Calculations on defect chalcopyrite ZnGa2Se4 (I-4) (+1% biaxial strain in the (001) plane) with PET-OMat-S+D3(BJ) (machine-learned potential) yield an energy difference ΔE with respect to the unstrained lattice of 0.898 meV/atom and a mean in-plane stress (negative in compression) of 0.592 GPa.

Calculations on BaY$_2$F$_8$ (C2/m) with r2SCAN meta-GGA yield a calculated E$_g$ of 7.98 eV.

With SCAN, we obtain for La$_4$Bi$_3$Sb (Pm$\bar{3}$m) (remark: doubtful: it includes the strain energy of another functional's geometry) a formation energy from the elements of -1.30 eV/atom.

Calculations on cubic ZnTe (+3% uniaxial strain along [111], other dimensions held) with DFT (PBEsol) (remark: doubtful) yield a stress along the uniaxial loading direction (positive for tension) of 2.727 GPa.

With optB86b-vdW, we obtain for rutile GeO$_2$ (P4$_2$/mnm) (+3% biaxial strain in the (100) plane) an atomic volume of 9.8 Å³/atom. Experimentally, unstrained GeO2 (P42/mnm) has a volume of 9.20 Å³/atom (diffraction).

With r2SCAN+rVV10, we obtain for Zr$_2$Te$_3$Br (P2$_1$/m) a volumetric mass density of 5.86 g cm⁻³, a ΔE vs. competing phases of 30 meV/atom, a cohesive energy (E$_{coh}$) of 4.65 eV/atom and a Fermi-level density of states of 0.45 per eV per atom.

With r2SCAN+rVV10, we obtain for Na$_2$PtBr$_6$ (P2$_1$/c) a minimum optical vibrational frequency of 28 1/cm, a highest zone-centre phonon wavenumber with the longitudinal-optical (LO) correction of 236 1/cm and an in-phase vibration frequency of Na and its periodic replicas of 125 1/cm.

With r2SCAN+rVV10, we obtain for Mg$_3$Ge$_2$O$_5$(OH)$_4$ (P31m) an incompressibility of 62 GPa.

Calculations on V(PO4)F (C2/c) with r2SCAN+U (remark: the magnetic order is undecided) yield a largest atomic magnetic moment of 0.82 μ_B, a J$_s$ of 0.14 T and an energy gain of the FM state over the most stable alternative spin configuration of 0.0 meV per magnetic atom.

Calculations on KScAsF (P4/mmm) with r2SCAN+rVV10 yield a volumetric mass density of 3.43 g cm⁻³, a ΔE vs. competing phases of 356 meV/atom, a cohesive energy (E$_{coh}$) of 4.20 eV/atom and a Fermi-level density of states of 0.01 per eV per atom.

With r2SCAN meta-GGA, we obtain for LiBiO$_3$ (R$\bar{3}$c) a calculated E$_g$^dir of 0.903 eV. When LiBiO3 (Pccn) is measured, the optical gap is 1.63 eV (diffuse reflectance).

Calculations on body-centered cubic Nb with DFT (PBEsol) yield an electron-phonon resistivity at 300 K of 16.2 μΩ cm. In experiments on it, the resistivity is 13 μΩ cm (291 K).

Calculations on SiI$_3$ (R$\bar{3}$) with r2SCAN+D4 yield a magnetization M of 0.00 μB per atom.

With DFT (PBEsol), we obtain for Ag$_4$Cl$_5$F$_3$ (Pm) a volumetric mass density of 4.59 g cm⁻³ and a Fermi-level density of states of 0.98 per eV per atom.

Calculations on K$_4$BeP$_2$ (R$\bar{3}$m) with DFT (PBEsol) (remark: without LO-TO splitting) yield an ω$_{max}$(Γ) of 859 1/cm.

With r2SCAN meta-GGA, we obtain for Ni$_4$BeB$_4$ (P$\bar{4}$m2) a formation energy from the elements of -0.20 eV/atom.

With DFT (PBEsol), we obtain for RuFeNiAl (F$\bar{4}$3m) a magnetization M of 1.01 μB per atom.

With r2SCAN+rVV10, we obtain for Rb3Mo2I9 (R3m) a volumetric mass density of 4.71 g cm⁻³ and a cohesive energy (E$_{coh}$) of 2.90 eV/atom.

Calculations on rhombohedral GeSe (R3m) with PET-OMat-S (machine-learned potential) yield an atomic volume of 23.9 Å³/atom. In the lab, GeSe (Pnma) shows a volume of 22.91 Å³/atom (diffraction).

Calculations on Ga$_3$AlN$_4$ (I$\bar{4}$2m) with PBEsol+D3(BJ) yield a conduction-band effective mass of 0.22 mₑ.

Calculations on CoNiAl (Cm) (+2% biaxial strain in the (001) plane) with DFT-LDA yield a magnetization M of 0.17 μB per atom.

Calculations on MnBrCl (Pmmn) with r2SCAN+rVV10 yield an exfoliation energy of 12.6 meV/Å².

With HSE06 hybrid DFT, we obtain for Cs3As2Br3F6 (P321) a calculated min. direct gap of 4.16 eV.

Calculations on TlCuThTe$_3$ (Cmcm) (gap: HSE06, wavelength: 589, thickness: 500) with r2SCAN+rVV10 yield a calculated Kane energy E$_P$ of the lowest direct interband transition of 0.13 eV.

Calculations on Rb$_3$Ca$_2$Br$_6$F (I4/mmm) with r2SCAN+rVV10 yield an incompressibility of 21 GPa.

Calculations on LiZnInN$_2$ (P$\bar{4}$m2) with r2SCAN+rVV10 yield a formation energy from the elements of -0.26 eV/atom.

Calculations on antiperovskite Ce$_3$AlN with r2SCAN meta-GGA (remark: the magnetic order is undecided) yield a largest atomic magnetic moment of 0.77 μ_B, a J$_s$ of 0.26 T, a Fermi-level spin polarization magnitude of 58 % and an energy gain of the FM state over the most stable alternative spin configuration of 0.0 meV per magnetic atom.

Calculations on CaMgRhH$_6$ (F$\bar{4}$3m) with r2SCAN meta-GGA yield a volumetric mass density of 3.52 g cm⁻³, a ΔE vs. competing phases of 55 meV/atom and a Fermi-level density of states of 0.20 per eV per atom.

Calculations on the (001) surface of B11 TiCu (5.8 Å film) with r2SCAN meta-GGA yield an average nearest-neighbor distance of 2.567 Å, a z$_{max}$ − z$_{min}$ of the slab's atomic positions of 4.054 Å and a shortest interatomic distance of 2.531 Å.

Calculations on NbCo$_7$ (Fm$\bar{3}$m) with r2SCAN meta-GGA yield a magnetization M of 1.21 μB per atom.

With DFT (PBE), we obtain for ScTa$_3$N$_4$ (P6$_3$/mmc) a formation energy from the elements of -1.38 eV/atom.

With r2SCAN meta-GGA, we obtain for KTaN$_2$ (P4/nmm) a volumetric mass density of 6.08 g cm⁻³, a ΔE vs. competing phases of 103 meV/atom and a cohesive energy (E$_{coh}$) of 5.61 eV/atom.